Sodium has a first electron affinity of 0.55 eV.